crystal & space group & case & method & V/N [Å3/atom] & experimental value \\
\hline
cubic FeSi₆₄ & P4̄3m & - & DFT-r2SCAN & 20 & - \\
triclinic CaFe₅(O₂)(PO₄)₅ & P1̄ & - & r²SCAN+U & 12 & - \\
trigonal CaRhIO₆ & P3̄1c & - & DFT-r2SCAN & 13 & - \\
BaCaMg & P4/nmm & - & PET-OMAD-S (machine-learned potential) & 39 & - \\
cubic ordered ScAl₀.₅In₀.₅ & Fm3̄m & - & PET-OMat-S (machine-learned potential) & 21 & - \\
EuAl2S4 & Cccm & - & DFT-r2SCAN & 23 & - \\
Cs2TlAg2Br7 & I4/mmm & - & r²SCAN+rVV10 & 33 & - \\
tetragonal Ca₅MgCu & P4/mmm & - & DFT-r2SCAN & 34 & - \\
orthorhombic SrIr₂Zn₃ & Cmcm & - & DFT-r2SCAN & 19 & - \\
Sn5As4Se & C2/m & - & DFT-r2SCAN & 24 & - \\
GeAs2Te4 & R-3m & - & r²SCAN+rVV10 & 27 & - \\
monoclinic CdHg₃SSeTe₂ & Cm & - & PET-MAD-S 1.6 (machine-learned potential) & 31 & - \\
Cs2ZrClBr5 & I4mm & - & DFT-r2SCAN & 36 & - \\
tetragonal La₅Co₂Sb & I4/mcm & - & DFT-r2SCAN & 29 & - \\
tetragonal Sc₄AsS₄ & I4/m & - & DFT-r2SCAN & 20 & - \\
trigonal ordered CdTe₀.₈Se₀.₂ & P3m1 & - & r²SCAN+rVV10 & 33 & - \\
InSH & Pm & +1% uniaxial strain along [001] & rev-vdW-DF2 & 23 & - \\
orthorhombic CaLaMg₄ & Immm & - & PET-OMat-S (machine-learned potential) & 29 & - \\
brookite TiO2 & Pbca & -0.75% uniaxial strain along [100] & DFT-r2SCAN & 11 & unstrained TiO2 (Pbca): volume = 10.72 Å³/atom (diffraction) \\
monoclinic La₄SnAs₂Te & P2/m & - & r²SCAN+rVV10 & 32 & - \\
monoclinic Fe₂GaB₂ & P2/m & - & OFR2 & 9 & - \\
orthorhombic La₂IrPdSi₄ & Amm2 & - & DFT-r2SCAN & 20 & - \\
La2MgMoO6 & P-1 & - & r²SCAN+U & 13 & - \\
monoclinic Ti₂TaSiGe₅ & C2 & - & DFT-r2SCAN & 16 & - \\
orthorhombic Rh₂InSn₃ & Fmm2 & - & BEEF-vdW & 21 & - \\
hexagonal LaAuAs & P6₃/mmc & - & DFT (LDA) & 23 & - \\
orthorhombic SrCaPd₂In₄ & Amm2 & - & DFT-r2SCAN & 24 & - \\
Rb2AgBaCl5 & Cmc21 & - & r²SCAN+rVV10 & 31 & - \\
LaNi4Sn2 & I4/mcm & - & DFT-r2SCAN & 17 & - \\
tetragonal Rb₂PaO₄ & I4/mmm & - & DFT-r2SCAN & 20 & - \\
monoclinic ordered GaI₀.₅Br₀.₅ & C2/m & - & PET-OMAD-S+D3(BJ) (machine-learned potential) & 32 & - \\
rhombohedral Mg₂Pd₃Sb₂ & R3m & - & DFT-r2SCAN & 19 & - \\